HSE06 predicts that wolframite-type MgMoO4 has a calculated smallest direct gap of 3.950 eV. Experimentally, MgMoO4 (C2/m) has a band gap of 4.97 eV (single crystal, optical absorption edge).
PBEsol predicts that Hg1 S1 Te4 Zn4 in I-4, #82 has a calculated smallest direct gap of 0.849 eV.
DD-r2SCANH predicts that ordered Ga0.2Al0.8N in I-4, #82 (+3% uniaxial strain along [110]) has a calculated smallest direct gap of 5.532 eV.
r2SCAN predicts that Cs2 O4 Te1 in I4/mmm, #139 (remark: doubtful: two programs disagree under PBEsol) has a calculated smallest direct gap of 2.381 eV.
SCAN+rVV10 predicts that orthorhombic perovskite LaScO3 (+1.6% biaxial strain in the (001) plane) has a calculated smallest direct gap of 4.628 eV. In the lab, unstrained LaScO3 (Pnma) shows a band gap of 6.0 eV (onset of optical conductivity).
HSE06 gives Bi1 Cl1 S2 Zn1 in C2/m, #12 a calculated smallest direct gap of 3.146 eV, a shear modulus (Hill average) of 23.57 GPa, a Young's modulus (Hill average) of 59.63 GPa, a Poisson's ratio (Hill average) of 0.265, a longitudinal speed of sound in a polycrystal of 3.610 km/s and a transverse speed of sound in a polycrystal of 2.042 km/s.
HSE06 predicts that As2 Ca1 O6 in P-31m, #162 has a calculated smallest direct gap of 5.727 eV.
GW (G0W0@HSE06) gives Ga3Al2AsSb4 in Imm2 (+1.5% uniaxial strain along [010]) a calculated smallest direct gap of 1.105 eV.
HSE06 gives Sb4N6Se in Pnnm a calculated smallest direct gap of 1.178 eV, a shear modulus (Hill average) of 19.06 GPa, a Young's modulus (Hill average) of 49.05 GPa, a Poisson's ratio (Hill average) of 0.287, a longitudinal speed of sound in a polycrystal of 3.743 km/s and a transverse speed of sound in a polycrystal of 2.047 km/s.
HSE06 gives Al2 S3 Se1 Zn1 in Cm, #8 a calculated smallest direct gap of 3.671 eV.
MS0 gives Ag3Cu3P2S8 in P1 a calculated smallest direct gap of 1.694 eV. As measured, Ag1.5Cu1.5PS4 (alloy, Pmn21) has a band gap of 2.37 eV (diffuse reflectance).
HSE06 gives Cl6 Cs1 Na1 Rb1 Y1 in F-43m, #216 a calculated smallest direct gap of 6.571 eV.